| Element | Electron affinity (eV) |
|---|---|
| Ta | 0.33 |
| B | 0.28 |